DFT results

Rh₂FeTa in P4/mmm, #123 by DFT-r2SCAN -> volume-normalized absorption cross section of a small nanosphere in water (400–700 nm) 6.9 μm²/μm³, volume-normalized absorption cross section of a small nanosphere in water (700–1350 nm) 3.2 μm²/μm³
In₄Co₂Sc₅ in Pbam, #55 by DFT-r2SCAN -> Fermi-level density of states 0.48 per eV per atom
a-Al₂O₃–Au₃Ti interface by r2SCAN with HSE06 band edges (remark: a learned potential made the glass; doubtful) -> Schottky barrier height for holes 4.006 eV
SrZnOTe in P63mc by DFT-r2SCAN (remark: signs depend on the cell's orientation) -> Pockels tensor component r33 (electronic part) 1.38 pm/V, Pockels tensor component r51 (electronic part) 0.32 pm/V, Pockels tensor component r13 (electronic part) 0.25 pm/V
AgCoRb₂H₆ in P3̄m1, #164 by DFT-r2SCAN -> nearest-neighbour bond length d(Co–H) 1.56 Å, nearest-neighbour bond length d(Ag–H) 2.12 Å, nearest-neighbour bond length d(Rb–H) 2.94 Å
Cu₂RhIrMo₄ in P4/mmm, #123, -4.5% biaxial strain in the (001) plane by PET-MAD-S 1.6 (machine-learned potential) -> average volume per atom 13.4 Å3/atom
a-SiO₂–Bi₃Ni interface by r2SCAN with HSE06 band edges (remark: a learned potential made the glass; doubtful) -> Schottky barrier height for holes 5.118 eV
thortveitite-type Mg2As2O7 in C2/m by DFT-r2SCAN -> average volume per atom 11.8 Å3/atom [experiment: volume = 11.77 Å³/atom (diffraction)]